As measured, FeCaOS (polar hexagonal layered, CaZnOS type, P63mc) has a band gap of 1.43 eV (powder, diffuse reflectance UV-visible spectroscopy). When FeCaOS (Cmc21) is calculated with r2SCAN0, the calculated E_gap is 3.90 eV. We ran r2SCAN with spin–orbit coupling on Ni4Zr3As4 (I-42m) and found that its spin-orbit split-off energy is 0.084 eV, its spin splitting of the valence band is 0.00 meV, its valence-band spin-splitting constant is 0.07 eV Å, its spin splitting of the conduction band is 0.00 meV and its conduction-band spin-splitting coefficient α is 0.09 eV Å. We ran r²SCAN on Sr2Ag5Sn3 (Ibam) and found that its average Bader volume of Sr is 20.8 Å^3, its average Bader volume of Ag is 24.5 Å^3 and its average Bader volume of Sn is 28.3 Å^3. We ran r2SCAN+rVV10 on AlAgCs2As2 (Ibam) and found that its unsigned quadrupole coupling constant (QCC) of As is 18.8 MHz and its highest NQR transition frequency for As is 9.50 MHz. We ran RS-DDH on BaZnO2 (barium zinc oxide) (R-3m) and found that its calculated E_gap is 4.93 eV. We ran r²SCAN on the (20-1) facet of Ge3Se4 (C2/m) (Se termination above Ge) and found that its shift of the outer Se atoms toward the vacuum, relative to the slab midplane is 0.05 angstrom. We ran HSE06 on MgP2O6 (magnesium metaphosphate) (C2/c) and found that its calculated E_gap is 7.74 eV. When Cu2Li4Te3 (P-3m1) is calculated with r2SCAN+D4 with the gap of HSE06, with independent particles, the 193 nm k value of the film is 2.34 and the film refractive index at 193 nm is 2.36. When interstitial Ta in beta-Si3N4 (P63/m) is calculated with DD-RSH-CAM, the E_ZPL (hole capture, initial charge +1) is 3.88 eV, the reorganization energy for hole capture by the q = +1 defect is 0.62 eV, the mean energy of the phonons coupled to hole capture by a centre of charge +1 is 87 meV, the crossing-point barrier for nonradiative multiphonon hole capture by the center in charge state +1 is 4.28 eV, the emission maximum assuming radiative hole capture by a center of charge +1 is 3.26 eV and the PL band width W(300 K) for hole capture by the +1 state is 0.57 eV. When CsKAgF6 (C2) is calculated with r²SCAN, the 5p-projected electron count per Cs site in the occupied bands is 6.0, the Cs 5p-band center vs. VBM (occupied states) is -5.36 eV, the 3p-projected electron count per K site in the occupied bands is 6.0, the K 3p-band center vs. VBM (occupied states) is -10.48 eV, the 4d-projected electron count per Ag site in the occupied bands is 8.6 and the Ag 4d-band center vs. VBM (occupied states) is -4.89 eV. We ran r2SCAN+rVV10 on AuVSb (P4/nmm) and found that its atomic volume is 19.2 A^3/atom. When tin-119 Mössbauer spectra of MoSnHfO6 (P42nm) is calculated with r²SCAN, the δIS (Sn, rel. to CaSnO3 or SnO2) is 0.22 mm/s, the nuclear quadrupole splitting of Sn is -0.46 mm/s, the electric field gradient Vzz at Sn is 5.54 ×10²¹ V/m² and the ηQ(Sn) is 0.09. We ran r²SCAN on Ir2ZrScLa (I-4m2) and found that its unsigned quadrupole coupling constant (QCC) of Sc is 12.5 MHz, its highest NQR transition frequency for Sc is 2.68 MHz, its electric field gradient Vzz at Zr is 5.40 ×10²¹ V/m², its ηQ(Zr) is 0.00, its unsigned quadrupole coupling constant (QCC) of Zr is 23.0 MHz and its highest NQR transition frequency for Zr is 6.89 MHz. When the junction between InxAl1−xAs (x = 0.1875) and AlAs on a (001) GaAs substrate is calculated with HSE06 with spin–orbit coupling, the conduction band offset Ec(second layer) − Ec(first layer) is -0.059 eV, the valence band offset Ev(first layer) − Ev(second layer) is 0.182 eV, the calculated Eg(first layer) is 1.848 eV and the calculated Eg(second layer) is 1.971 eV. When wurtz-stannite MnCu2SiS4 is calculated with r²SCAN, the calculated Eg^dir is 1.68 eV. We ran r2SCAN+rVV10 on BaAl2S4 (barium aluminum sulfide) (I422) and found that its effective mass of conduction electrons within the a–b plane is 0.84 mₑ and its electron mass parallel to the c-axis is 0.51 mₑ. We ran r2SCAN+rVV10 on a-Hf0.51Mg0.38Si0.11O1.62 (remark: a learned potential made the glass) and found that its density (d) is 6.810 g/cc, its modulus of elasticity is 123.081 GPa, its cation coordination number (mean) is 5.476, its average bond length d_avg is 2.037 angstrom and its ΔE_form is -3.392 eV atom⁻¹. We ran r2SCAN, harmonic on HfB2O5 (P21/c) and found that its highest phonon frequency calculated with r2SCAN is 1317 cm-1, its lowest cell-doubling phonon frequency (r2SCAN, negative if imaginary) is 76 cm-1, its upper edge divided by lower edge of the lowest-frequency gap in the r2SCAN phonon spectrum (set to 1 without a gap) is 1.01 and its volumetric lattice heat capacity CV/V at 298 K from r2SCAN harmonic phonons is 2.662 MJ/(m³·K). We ran HSE06+D3(BJ) on C6HF5O (Cc) (-3% uniaxial strain along [100], other dimensions held) and found that its calculated E_gap is 4.33 eV. We ran HSE06 on zinc-blende cobaltous oxide and found that its calculated E_gap is 2.37 eV. When In3Au2AgY2Sr (Amm2) is calculated with r²SCAN, the modulus of rigidity (G) is 33.7 GPa, the modulus of elasticity is 87.6 GPa, the Poisson ratio is 0.30, the theoretical density is 8.60 g/cc, the bulk modulus B is 72.2 GPa and the universal anisotropy factor AU is 1.3. We ran r2SCAN with HSE06 band edges on lithium on the indium site in In3PO4 (P63) (in the growth that favours it most) and found that its defect formation enthalpy with the Fermi energy at midgap is 0.33 eV. We ran r²SCAN on Ti2MnAg2S6 (P-31m) and found that its mean Mn spin moment together with the spin it induces in its surroundings is 5 μ_B. When Cd5Pd5Sb (I4mm) is calculated with r2SCAN+rVV10, the theoretical density is 10.33 g/cc, the formation energy with respect to competing phases is 50 meV/atom, the cohesive energy Ec is 3.27 eV atom⁻¹ and the DOS(EF) is 0.32 per eV per atom.